{"compound": "Ca2NiAl4Ge2", "space_group": "I4/mmm", "method": "r2SCAN", "ΔE_hull [meV per atom]": 0.0, "cohesive energy per atom [eV per atom]": 4.03, "DOS at EF [per eV per atom]": 0.30, "bare electronic specific heat coefficient γ [mJ/(mol K²)]": 6.30, "crystal density [g/cm3]": 3.82}
{"compound": "PuI2F4", "space_group": "P-1, #2", "method": "r2SCAN+rVV10", "ΔE_hull [meV per atom]": 87, "cohesive energy per atom [eV per atom]": 4.15, "DOS at EF [per eV per atom]": 0.62, "bare electronic specific heat coefficient γ [mJ/(mol K²)]": 10.22, "crystal density [g/cm3]": 6.07, "formation energy with SOC [eV per atom]": -2.716}
{"compound": "hexagonal Mn5Si3", "space_group": "P63/mcm", "method": "r2SCAN", "ΔE_hull [meV per atom]": 0.0, "cohesive energy per atom [eV per atom]": 4.15, "DOS at EF [per eV per atom]": 0.35, "bare electronic specific heat coefficient γ [mJ/(mol K²)]": 6.64, "crystal density [g/cm3]": 5.89, "expt.": "density 6.024 g/cm³ (Mn5Si3 type)"}
{"compound": "CsMnUS4", "space_group": "P21/m, #11", "method": "r2SCAN+rVV10", "ΔE_hull [meV per atom]": 51, "cohesive energy per atom [eV per atom]": 4.66, "DOS at EF [per eV per atom]": 0.33, "bare electronic specific heat coefficient γ [mJ/(mol K²)]": 5.53, "crystal density [g/cm3]": 5.01, "formation energy with SOC [eV per atom]": -1.440}
{"compound": "VNi6Al3", "space_group": "P21/m, #11", "method": "r2SCAN", "ΔE_hull [meV per atom]": 52, "cohesive energy per atom [eV per atom]": 4.78, "DOS at EF [per eV per atom]": 0.57, "bare electronic specific heat coefficient γ [mJ/(mol K²)]": 13.4, "crystal density [g/cm3]": 7.01}
{"compound": "Ti4Pd2Zn5", "space_group": "P2/m", "method": "r2SCAN", "ΔE_hull [meV per atom]": 97, "cohesive energy per atom [eV per atom]": 3.43, "DOS at EF [per eV per atom]": 0.48, "bare electronic specific heat coefficient γ [mJ/(mol K²)]": 12.5, "crystal density [g/cm3]": 7.16}
{"compound": "BaGa2H2", "space_group": "P-3m1", "method": "r2SCAN", "ΔE_hull [meV per atom]": 0.0, "cohesive energy per atom [eV per atom]": 3.03, "DOS at EF [per eV per atom]": 0.04, "bare electronic specific heat coefficient γ [mJ/(mol K²)]": 0.45, "crystal density [g/cm3]": 5.29}
{"compound": "CaGa2Al", "space_group": "Pnma, #62", "method": "r2SCAN", "ΔE_hull [meV per atom]": 16, "cohesive energy per atom [eV per atom]": 3.30, "DOS at EF [per eV per atom]": 0.26, "bare electronic specific heat coefficient γ [mJ/(mol K²)]": 2.44, "crystal density [g/cm3]": 4.07}
{"compound": "NiPSe4", "space_group": "C2/m, #12", "method": "r2SCAN+rVV10", "ΔE_hull [meV per atom]": 66, "cohesive energy per atom [eV per atom]": 3.38, "DOS at EF [per eV per atom]": 0.46, "bare electronic specific heat coefficient γ [mJ/(mol K²)]": 6.42, "crystal density [g/cm3]": 5.56}
{"compound": "Y2Mg17Ru4", "space_group": "I-42m, #121", "method": "r2SCAN", "ΔE_hull [meV per atom]": 76, "cohesive energy per atom [eV per atom]": 2.76, "DOS at EF [per eV per atom]": 0.51, "bare electronic specific heat coefficient γ [mJ/(mol K²)]": 27.8, "crystal density [g/cm3]": 3.36}
{"compound": "Ni3In", "space_group": "Pmmn, #59", "method": "r2SCAN", "ΔE_hull [meV per atom]": 70, "cohesive energy per atom [eV per atom]": 4.13, "DOS at EF [per eV per atom]": 0.87, "bare electronic specific heat coefficient γ [mJ/(mol K²)]": 8.24, "crystal density [g/cm3]": 9.54, "expt.": "Ni3In (P63/mmc): Sommerfeld coefficient 51.6 mJ/(mol K²) (with the phonons' share taken from Ni₃Sn, at a low temperature, from the heat capacity, on a sintered polycrystal)"}
{"compound": "MgMn3Ru3P4", "space_group": "P-6m2, #187", "method": "r2SCAN", "ΔE_hull [meV per atom]": 21, "cohesive energy per atom [eV per atom]": 4.66, "DOS at EF [per eV per atom]": 0.51, "bare electronic specific heat coefficient γ [mJ/(mol K²)]": 13.2, "crystal density [g/cm3]": 6.88}
{"compound": "Ca2LaGa6", "space_group": "P6/mmm", "method": "r2SCAN", "ΔE_hull [meV per atom]": 16, "cohesive energy per atom [eV per atom]": 3.45, "DOS at EF [per eV per atom]": 0.35, "bare electronic specific heat coefficient γ [mJ/(mol K²)]": 7.47, "crystal density [g/cm3]": 5.05}
{"compound": "CaPd4SnP2", "space_group": "P4/mmm, #123", "method": "r2SCAN", "ΔE_hull [meV per atom]": 36, "cohesive energy per atom [eV per atom]": 4.31, "DOS at EF [per eV per atom]": 0.38, "bare electronic specific heat coefficient γ [mJ/(mol K²)]": 7.28, "crystal density [g/cm3]": 7.59, "formation energy with SOC [eV per atom]": -0.739}
{"compound": "TiMn2Pd8", "space_group": "C2/m", "method": "r2SCAN", "ΔE_hull [meV per atom]": 42, "cohesive energy per atom [eV per atom]": 4.46, "DOS at EF [per eV per atom]": 0.45, "bare electronic specific heat coefficient γ [mJ/(mol K²)]": 11.7, "crystal density [g/cm3]": 10.25}
{"compound": "YPt4Ga6", "space_group": "P-6m2, #187", "method": "r2SCAN", "ΔE_hull [meV per atom]": 14, "cohesive energy per atom [eV per atom]": 4.80, "DOS at EF [per eV per atom]": 0.35, "bare electronic specific heat coefficient γ [mJ/(mol K²)]": 9.1, "crystal density [g/cm3]": 11.52, "formation energy with SOC [eV per atom]": -0.792}
{"compound": "Ti5GeSi2", "space_group": "I4/mcm, #140", "method": "r2SCAN", "ΔE_hull [meV per atom]": 31, "cohesive energy per atom [eV per atom]": 5.33, "DOS at EF [per eV per atom]": 0.67, "bare electronic specific heat coefficient γ [mJ/(mol K²)]": 12.72, "crystal density [g/cm3]": 4.91}
{"compound": "Sc3HfZn4", "space_group": "P4/mmm", "method": "r2SCAN", "ΔE_hull [meV per atom]": 11, "cohesive energy per atom [eV per atom]": 3.40, "DOS at EF [per eV per atom]": 0.79, "bare electronic specific heat coefficient γ [mJ/(mol K²)]": 14.80, "crystal density [g/cm3]": 6.54, "formation energy with SOC [eV per atom]": -0.358}
{"compound": "MnPd4Zn3", "space_group": "Pmmm", "method": "r2SCAN", "ΔE_hull [meV per atom]": 15, "cohesive energy per atom [eV per atom]": 3.57, "DOS at EF [per eV per atom]": 0.23, "bare electronic specific heat coefficient γ [mJ/(mol K²)]": 4.32, "crystal density [g/cm3]": 9.90}
{"compound": "Mn2CoSn3", "space_group": "Cmmm", "method": "r2SCAN", "ΔE_hull [meV per atom]": 78, "cohesive energy per atom [eV per atom]": 3.53, "DOS at EF [per eV per atom]": 0.61, "bare electronic specific heat coefficient γ [mJ/(mol K²)]": 8.58, "crystal density [g/cm3]": 7.54, "formation energy with SOC [eV per atom]": -0.035}
{"compound": "Y2Co2Ga", "space_group": "Immm, #71", "method": "r2SCAN", "ΔE_hull [meV per atom]": 70, "cohesive energy per atom [eV per atom]": 4.43, "DOS at EF [per eV per atom]": 0.35, "bare electronic specific heat coefficient γ [mJ/(mol K²)]": 4.15, "crystal density [g/cm3]": 6.44}
{"compound": "Cr3Co2Ga2", "space_group": "R3m", "method": "r2SCAN", "ΔE_hull [meV per atom]": 71, "cohesive energy per atom [eV per atom]": 3.69, "DOS at EF [per eV per atom]": 0.39, "bare electronic specific heat coefficient γ [mJ/(mol K²)]": 6.37, "crystal density [g/cm3]": 7.87}
{"compound": "Ag5AuTe6", "space_group": "C2/m", "method": "r2SCAN+rVV10", "ΔE_hull [meV per atom]": 53, "cohesive energy per atom [eV per atom]": 2.92, "DOS at EF [per eV per atom]": 0.44, "bare electronic specific heat coefficient γ [mJ/(mol K²)]": 12.5, "crystal density [g/cm3]": 8.55, "formation energy with SOC [eV per atom]": -0.024}
{"compound": "La2Ir4ZnP3", "space_group": "P-4m2, #115", "method": "r2SCAN", "ΔE_hull [meV per atom]": 56, "cohesive energy per atom [eV per atom]": 5.80, "DOS at EF [per eV per atom]": 0.41, "bare electronic specific heat coefficient γ [mJ/(mol K²)]": 9.6, "crystal density [g/cm3]": 11.65, "formation energy with SOC [eV per atom]": -0.983}